Computed values

DFT (r2SCAN) gives trigonal Ba3PdTe2O9 (P-3m1, no. 164) an average volume per atom of 14.8 Å³/atom.
DFT (r2SCAN) predicts that monoclinic Ag2V2O7 (C2/c, no. 15) has an average volume per atom of 15.5 Å³/atom.
hybrid DFT (HSE06) gives orthorhombic Sc2S3 (scandium(III) sulfide) (Fddd, no. 70) (-0.8% uniaxial strain along [001]) an average volume per atom of 21.2 Å³/atom.
hybrid DFT (HSE06) gives HfW2AlN4 (P3m1) an average volume per atom of 11.9 Å³/atom.
r2SCAN+rVV10 gives rhombohedral GeSb2Se4 (R-3m, no. 166) (-0.75% uniaxial strain along [0001]) an average volume per atom of 25.6 Å³/atom.
DFT (r2SCAN) predicts that orthorhombic PbAl2S4 (Cccm, no. 66) has an average volume per atom of 23.4 Å³/atom.
DFT (r2SCAN) gives monoclinic YCu5O4 (P2/c, no. 13) an average volume per atom of 13.5 Å³/atom.
r2SCAN+D3(BJ) gives orthorhombic CH2ClI (Pna21, no. 33) an average volume per atom of 19.8 Å³/atom. Experiment gives CH2ClI (Pna21) a volume of 20.71 Å³/atom (180 K, diffraction).
DFT (r2SCAN) gives ScHf5Zr3 (P63/mcm) an average volume per atom of 22.4 Å³/atom.
DFT (PBEsol) predicts that rhombohedral CsRb2Ag3BiSb (R3m, no. 160) has an average volume per atom of 33.8 Å³/atom.
PET-MAD-S 1.6 (machine-learned potential) predicts that B2 rhodium aluminide has an average volume per atom of 13.2 Å³/atom.
hybrid DFT (HSE06) predicts that orthorhombic GeTe2 (germanium ditelluride) (Pbcn, no. 60) has an average volume per atom of 30.7 Å³/atom.